DFT results

SrLa2Ir9 (R-3m); r2SCAN meta-GGA; formation energy: -0.46 eV per atom
FeTaB (Pmma); r2SCAN meta-GGA; formation energy: -0.55 eV per atom
NbLa3O7 (Cmcm); r2SCAN meta-GGA; formation energy: -3.58 eV per atom
MgMnPd4Au2N2 (I4/mmm); DFT (PBEsol) (remark: not the ground state); formation energy: -0.16 eV per atom
Mg4Au2In (R-3m); r2SCAN+SOC (remark: doubtful: it includes the strain energy of another functional's geometry); formation energy: -0.43 eV per atom
Na2GePoO6 (P-31c); r2SCAN meta-GGA; formation energy: -1.48 eV per atom
Bi2Hf (Pnnm); r2SCAN+rVV10; formation energy: -0.20 eV per atom
Pt2RhFe2 (C2/m); r2SCAN meta-GGA; formation energy: -0.25 eV per atom
PtRhLa4Te2 (P2/m); r2SCAN+rVV10; formation energy: -1.38 eV per atom
V2Nd5O12 (P-1); r2SCAN+U; formation energy: -3.37 eV per atom
AcPd4Cd (F-43m); r2SCAN meta-GGA; formation energy: -0.65 eV per atom
TlGeSbO4 (P21/m); r2SCAN+rVV10; formation energy: -1.43 eV per atom
C3H9ClN2O2 (P21); r2SCAN+rVV10; formation energy: -0.55 eV per atom
GaZn3Ca (I4mm); r2SCAN-L (remark: doubtful: it includes the strain energy of another functional's geometry); formation energy: -0.32 eV per atom
LaVI5O16 (P21/c); BEEF-vdW; formation energy: -0.96 eV per atom
AlPtBiSe4 (Pm); r2SCAN+rVV10; formation energy: -0.50 eV per atom
Sc4NiAg3 (P4/mmm); r2SCAN meta-GGA; formation energy: -0.30 eV per atom
TlTaP2O8 (P-3m1); r2SCAN meta-GGA; formation energy: -2.47 eV per atom
Sn4CuPr2 (Pnma); DFT (PBEsol); formation energy: -0.63 eV per atom
ordered Si0.5Ge0.1Sn0.4 (R3m); r2SCAN meta-GGA; formation energy: 0.12 eV per atom
VTiO4 (C2/m); r2SCAN+U; formation energy: -2.88 eV per atom
Hg2ZnCdSeTe3 (Cm); PET-OMAD-S (machine-learned potential); formation energy: -0.28 eV per atom
ordered ZnSe0.8Te0.2 (R3m); DFT-LDA; formation energy: -0.59 eV per atom
Ca0.754Sr0.246O (Fm-3m), random alloy; r2SCAN meta-GGA; formation energy: -3.13 eV per atom
AlCu3Y2 (Fmmm); r2SCAN meta-GGA; formation energy: -0.29 eV per atom
AgZrHf2 (P4/mmm); r2SCAN meta-GGA; formation energy: -0.02 eV per atom
Ga5MnV (P4/mbm); r2SCAN meta-GGA; formation energy: -0.18 eV per atom
Al3Au4Mg2 (Cmce); r2SCAN meta-GGA; formation energy: -0.47 eV per atom
Zr3CrSc3MgN8 (P2/m); r2SCAN meta-GGA; formation energy: -1.79 eV per atom
MoPt2-type Pt2V; BEEF-vdW, with its ensemble's spread; formation energy: -0.51 eV per atom [lab value: formation enthalpy = -111.6 kJ/mol (direct synthesis calorimetry at 1473 K)]
Ni3Mg (R-3m); r2SCAN meta-GGA; formation energy: -0.08 eV per atom
Pd5NiP (P4/mmm); r2SCAN meta-GGA; formation energy: -0.28 eV per atom